formula	symmetry	theory	heat capacity at constant volume (50 K) [J/(mol K)]	heat capacity at constant volume (100 K) [J/(mol K)]	heat capacity at constant volume (200 K) [J/(mol K)]	heat capacity at constant volume (298 K) [J/(mol K)]	heat capacity at constant volume (600 K) [J/(mol K)]	heat capacity at constant volume (1000 K) [J/(mol K)]	expt.
Cu₂Cr₃HfSe₈	#166	r2SCAN	102	225	308	329	344	347	-
copper molybdate-III (CuMoO4)	-	r2SCAN	15.6	45.0	87.6	111.0	136.8	144.6	-
Sc₂MgGa₂	#127	r2SCAN	29.5	76.5	109.0	117.0	123.0	124.0	-
CoSbS₃	#62	r2SCAN	24.0	58.0	98.0	111.0	121.0	123.5	-
Hf2SnC MAX phase	P63/mmc	r2SCAN	27.6	56.0	76.4	86.0	95.6	98.0	-
CaMgGe	#62	r2SCAN	18.3	46.2	65.1	70.2	73.5	74.4	-
LiGaBr₄ (lithium tetrabromogallate)	#14	r²SCAN+rVV10	69.0	106.8	134.4	142.2	147.6	148.8	-
Hf₂Al	#140	r2SCAN	27.0	48.3	64.5	69.6	73.5	74.4	-
BaMgO₂	#152	r2SCAN	18.4	40.4	68.4	82.0	94.4	97.6	-
BaCa₅Te₆	#12	r²SCAN+rVV10	138	234	280	290	298	299	-
Ga₃AlO₆	#2	r2SCAN	16	58	131	176	226	240	-
Na₂Ti₃Cl₈	#12	r²SCAN+U	90	203	283	304	320	322	-
CaSO4·2H2O	C2/c	r²SCAN+rVV10	30	76	134	170	226	253	heat capacity 182 J/(mol K) for CaSO4(H2O)2 (gypsum, 273 K)
cubic quadruple perovskite CaMn₇O₁₂	-	r²SCAN+U	44	142	308	390	468	488	-
Ba2BiTaO6	R-3	r2SCAN	72	129	188	214	239	245	-
Y2Te3	Fddd	r²SCAN+rVV10	59.5	99.0	117.5	121.5	124.0	124.5	-
La₃Pd₄Zn₄	#71	r2SCAN	138	221	260	267	273	274	-
Tl₂Au₂P₂Se₆	#12	r²SCAN+rVV10	155	212	260	278	294	298	-
Gd3Al5O12	Ia-3d	r2SCAN	34	112	260	352	452	480	-
Pd₂NbAl	#123	r2SCAN	25.6	60.4	85.6	92.8	98.0	99.2	-
CuFe₂Rh₃S₈	#160	r2SCAN	53	154	269	308	339	346	-
RbMnP	#129	r²SCAN+rVV10	24.3	48.0	65.4	70.2	73.5	74.4	-
In2S3	R-3	r2SCAN	34.5	73.0	105.5	115.5	122.5	124.0	In2S3 (I41/amd): heat capacity 118 J/(mol K) (298.15 K, evaluated compilation)
K₃BiO₃	#217	r2SCAN	51.1	98.7	140.0	155.4	169.4	172.9	-
BaF	Fddd	r2SCAN	20.6	36.0	45.6	47.8	49.4	49.6	-
Y3CrO6	R-3	r²SCAN+U	20	70	154	196	234	244	-
Sr₂BN₂Cl	#62	r2SCAN	31.8	70.2	103.8	118.2	135.6	143.4	-
RbMnAs	#129	r²SCAN+rVV10	30.6	55.5	69.0	72.0	74.1	74.7	-
Co₃TeO₈	#186	r²SCAN+U	13	52	142	203	269	288	-
MgTeO4	Cmmm	r2SCAN	9.6	34.2	79.2	106.2	135.6	144.6	-
Sr2CaAs2	Ibam	r²SCAN+rVV10	52.5	93.0	115.0	120.0	123.5	124.5	-
Tb₂Co₂I	#194	r2SCAN	58.5	95.5	115.5	120.5	123.5	124.5	-